Crystal  Symmetry  Case  Method  Remark  Result  experimental value
trigonal Ca3S2Se  P-3m1  (10-10) in-plane biaxial strain of -1.2%  DFT-HSE06  -  calculated smallest valence-to-conduction band gap at the same k-point 3.873 eV  -
tetragonal MgAg2SnS4  P-42m  -  DFT-HSE06  -  calculated smallest valence-to-conduction band gap at the same k-point 1.628 eV; direction-averaged hole mass mh (harmonic mean) 0.517 m_0  -
RbLi2BiBr3Cl3  P1  -0.5% biaxial strain in the (100) plane  HISS  -  calculated smallest valence-to-conduction band gap at the same k-point 4.866 eV  -
trigonal CsCdBiBr6  P-31c  -  DD-RSH-CAM  -  calculated smallest valence-to-conduction band gap at the same k-point 5.752 eV  -
orthorhombic V2MoO8  Cmm2  (010) in-plane biaxial strain of -1%  evGW0@PBEsol  -  calculated smallest valence-to-conduction band gap at the same k-point 2.867 eV  -
(11-20)-oriented anti-CdCl2-type Cs2O surface  R-3m  slab thickness = 12.4 Å  TPSS  -  calculated smallest valence-to-conduction band gap at the same k-point 1.036 eV  bulk Cs2O (R-3m): smallest direct gap 2.2 eV (powder, 4.2 K, optical absorption)
monoclinic Si6GeCSn4  C2  (001) biaxial strain, ε∥ = +2.4%, ε⊥ = 0  HISS  doubtful  calculated smallest valence-to-conduction band gap at the same k-point 0.368 eV  -
monoclinic MoO2I2  C2/c  -  DFT-HSE06  doubtful  calculated smallest valence-to-conduction band gap at the same k-point 0.295 eV  -